{"formula": "CdAsP", "sg": "I212121", "xc": "HSE06 + SOC", "number density of carriers of each sign without doping at 600 K [cm⁻³]": 5.1e+14, "number density of carriers of each sign without doping at 900 K [cm⁻³]": 4.3e+16}
{"formula": "AlSb (aluminum antimonide)", "sg": "Pa-3", "xc": "DFT (PBEsol)", "a [Å]": 7.517, "calculated density [g/cm^3]": 4.651, "mean NN distance [Å]": 2.652, "minimum nearest-neighbour distance for Al [Å]": 2.652, "experiment": "AlSb (zincblende, F-43m): density 4.25 g/cm³"}
{"formula": "ordered Hf0.25Ti0.75N", "sg": "Cmmm", "xc": "DFT (r2SCAN)", "imaginary part of the interband dielectric function at 0.5 eV": 42, "imaginary part of the interband dielectric function at 0.75 eV": 10, "imaginary part of the interband dielectric function at 1 eV": 5.1, "imaginary part of the interband dielectric function at 1.25 eV": 3.8, "imaginary part of the interband dielectric function at 1.5 eV": 2.8, "imaginary part of the interband dielectric function at 2 eV": 2.0}
{"formula": "PdO2 (palladium dioxide)", "sg": "P-3m1", "xc": "PET-MAD-S 1.6+D3(BJ) (machine-learned potential)", "C44 [GPa]": 25.44, "VRH Poisson's ratio": 0.243}
{"formula": "CsRh5Se8", "sg": "C2/m", "xc": "DFT (r2SCAN)", "energy above hull (E_hull) [meV atom⁻¹]": 0.0, "atomization energy per atom [eV/atom]": 4.06, "calculated density [g/cm^3]": 6.94}
{"formula": "Y2Co2Ga3", "sg": "C2/m", "xc": "DFT (r2SCAN)", "average QTAIM atomic volume of Y [Å³]": 16.0, "average QTAIM atomic volume of Co [Å³]": 17.3, "average QTAIM atomic volume of Ga [Å³]": 18.7}
{"formula": "KCN", "sg": "R3m", "xc": "DFT (r2SCAN)", "average QTAIM atomic volume of K [Å³]": 20.9, "average QTAIM atomic volume of C [Å³]": 15.9, "average QTAIM atomic volume of N [Å³]": 21.1}
{"formula": "C10H8Br2CuN2", "sg": "C2/c", "xc": "r2SCAN+rVV10", "effective density of states in the valence band at 300 K [cm⁻³]": 2.1e+20, "E(VB) − E(VB−1) in the spin channel of the valence-band maximum [eV]": 0.00, "ΔE to VB top of opposite spin [eV]": 0.17}
{"formula": "Ga2S3 (gallium(III) sulfide)", "sg": "R-3m", "case": "free holes", "xc": "r2SCAN + SOC", "remark": "The undoped crystal's own electrons and holes change the coefficient by 10 μV/K or more up to 10¹⁹ per cm³ at 600 K and up to 10²⁰ at 900 K, and the second set's often at heavier doping and lower temperature too. Those values, of which some even have their sign reversed, hang on the gap, and on giving electrons and holes the same relaxation time. r2SCAN usually makes a gap too narrow", "S at carrier concentration 1e+19 cm⁻³ and T = 600 K [uV/K]": 505, "S at carrier concentration 1e+20 cm⁻³ and T = 600 K [uV/K]": 347, "S at carrier concentration 1e+21 cm⁻³ and T = 600 K [uV/K]": 164}
{"formula": "YPdRuO5", "sg": "P21/c", "xc": "hybrid DFT (HSE06)", "maximum on-site magnetic moment [μB]": 1.49, "magnetic polarization J [T]": 0.00, "FM stabilisation energy against the most favourable competing order [meV per magnetic atom]": -53}
{"formula": "Fe6SbSi", "sg": "P4/mmm", "xc": "SOGGA11", "average volume per atom [Å³ per atom]": 12.8}
{"formula": "(111) Zr2Co6B surface", "sg": "Fm-3m", "case": "outermost layer ZrCo3, subsurface B", "xc": "DFT (r2SCAN)", "perpendicular relaxation of the outermost zirconium atoms away from the slab's central plane [Å]": 0.01, "perpendicular relaxation of the outermost cobalt atoms away from the slab's central plane [Å]": 0.00}
{"formula": "MgLi2SiTe4", "sg": "I-42m", "xc": "hybrid DFT (HSE06)", "remark": "without LO-TO splitting", "top zone-centre optical mode [cm^-1]": 390}
{"formula": "(11-20) ZnInPS surface", "sg": "R3m", "case": "8.0 Å film", "xc": "DFT (PBEsol)", "valence band maximum below the vacuum level [eV]": 5.63}
{"formula": "Ca3BN2I3", "sg": "R32", "xc": "r2SCAN+rVV10", "in-plane (ab) electron effective mass [m₀]": 0.90, "electron effective mass along the c axis [m₀]": 0.56}
{"formula": "Hf2V3Rh", "sg": "R-3m", "xc": "DFT (r2SCAN)", "principal component of the electric field gradient at the hafnium site [×10²¹ V/m²]": -10.3, "asymmetry parameter of the electric field gradient at Hf": 0.00, "Hf quadrupolar coupling magnitude [MHz]": 837, "highest zero-field quadrupole resonance frequency of the Hf nuclei [MHz]": 179, "principal component of the electric field gradient at the vanadium site [×10²¹ V/m²]": 0.97, "asymmetry parameter of the electric field gradient at V": 0.90}
{"formula": "Sn2O(CN2) (tin(II) oxide carbodiimide)", "sg": "Pccn", "xc": "r2SCAN + SOC", "ratio of electrical conductivity to relaxation time at 900 K without doping [×10¹⁸ per Ω m s]": 0.00032}
{"formula": "Rb2LiTiBr6", "sg": "C2/m", "xc": "r2SCAN+U+rVV10", "electron effective mass along the b axis [m₀]": 2.6, "electron effective mass at 8° from c* [m₀]": 4.8, "electron effective mass at 8° from the a axis [m₀]": 6.7}
{"formula": "Sr3Au2Sn7", "sg": "P2/m", "case": "Mössbauer signal from 119Sn nuclei", "xc": "DFT (r2SCAN)", "average Mössbauer isomer shift (IS) referenced to CaSnO3 or SnO2 [mm/s]": 2.33}
{"formula": "Cr3Nb5Se20", "sg": "P1", "xc": "r2SCAN+rVV10", "ΔHf [eV/atom]": -0.79}
{"formula": "TaS (tantalum monosulfide)", "sg": "P63/mmc", "xc": "hybrid DFT (HSE06)", "lowest optical phonon frequency at Γ (imaginary shown as negative) [cm^-1]": 106.2}
{"formula": "Zr2PdGa", "sg": "P4/mmm", "xc": "DFT (r2SCAN)", "ΔHf [eV/atom]": -0.58}
{"formula": "(0001) Mn5Si3-type pentaniobium trisilicide surface", "xc": "DFT (r2SCAN)", "surface energy σ [J/m²]": 2.03}
{"formula": "α-Al(100)/trigonal AgScSe2(10-12) Schottky contact", "xc": "r2SCAN+rVV10 with HSE06 band edges", "remark": "this method failed a lab check: a barrier's change between two metals on one substrate", "Ec − EF at the interface [eV]": 0.487, "EF − Ev at the interface [eV]": 0.863}
{"formula": "Ga3As2Sb", "sg": "Pmn21", "xc": "DFT (PBEsol)", "lowest optical phonon frequency at Γ (imaginary shown as negative) [cm^-1]": 46.85, "Tr(κL)/3 at 300 K [W/(m K)]": 16.35, "isotopically pure lattice thermal conductivity κ_pure at 300 K, averaged over x, y and z [W/(m K)]": 16.58}
{"formula": "hexagonal perovskite RbMgH3", "sg": "P63/mmc", "case": "electrons", "xc": "HSE06 + SOC", "S at carrier concentration 1e+18 cm⁻³ and T = 300 K [uV/K]": -370, "S at carrier concentration 1e+19 cm⁻³ and T = 300 K [uV/K]": -183, "S at carrier concentration 1e+20 cm⁻³ and T = 300 K [uV/K]": -55}
{"formula": "Cd2SnS3", "sg": "Immm", "xc": "PET-OMAD-S (machine-learned potential)", "ΔHf [eV/atom]": -0.52}
{"formula": "ZrTiGe2O8", "sg": "Immm", "xc": "PET-OMAD-S (machine-learned potential)", "B0 [GPa]": 213}
{"formula": "Rb2ZrCl6 (rubidium hexachlorozirconate)", "sg": "R-3", "case": "+2.4% biaxial strain in the (11-20) plane", "xc": "r2SCAN+D3(BJ)", "average volume per atom [Å³ per atom]": 29.5, "experiment": "unstrained Rb2ZrCl6 (Fm-3m): volume 29.29 Å³/atom (diffraction)"}
{"formula": "Tm4O4(BO3)Cl", "sg": "P21/c", "case": "O interstitial (O_i)", "xc": "r2SCAN with HSE06 band edges", "number of singly occupied orbitals in the +1 charge state": 1, "number of singly occupied orbitals in the 0 charge state": 0.00, "number of singly occupied orbitals in the -1 charge state": 1, "number of singly occupied orbitals in the -2 charge state": 0.00}
{"formula": "(110) M-LiTa3O8 surface", "case": "outermost layer O, subsurface O", "xc": "DFT (r2SCAN)", "occupied surface-state level above the bulk VBM [eV]": 0.38, "scalar surface stress ½ Tr f (positive if tensile) [N/m]": 0.5}
{"formula": "ramsdellite TiO2", "sg": "Pnma", "case": "at 20 GPa", "xc": "DFT (r2SCAN)", "average volume per atom [Å³ per atom]": 8.7, "experiment": "TiO2 (Pnma) at ambient pressure: volume 11.43 Å³/atom (diffraction)"}